At the r²SCAN level, tetragonal V2Rh5Si (space group P4/mmm) shows a bulk modulus K of 262 GPa. At the GGA-PBEsol level, tetragonal Ti2GeAs3 (space group P-4m2) shows a bulk modulus K of 123 GPa. According to r2SCAN+rVV10, Ag2CdSnTe4 (space group I-42m) has a bulk modulus K of 44 GPa. At the B3LYP level, rhombohedral Ca2N (space group R-3m) shows a bulk modulus K of 35 GPa. Measurements on it find a bulk modulus of 45 GPa (synchrotron powder XRD in a diamond-anvil cell at room temperature). At the MACE-MPA-0 (machine-learned potential) level, tetragonal Cr8Al3B (space group P422) shows a bulk modulus K of 152 GPa. At the r²SCAN level, MnGeO3 ilmenite shows a bulk modulus K of 186 GPa. According to r2SCAN+U, orthorhombic TlGdMo2O8 (space group Pbcn) has a bulk modulus K of 37 GPa. At the r²SCAN level, α-ThSi2 shows a bulk modulus K of 111 GPa.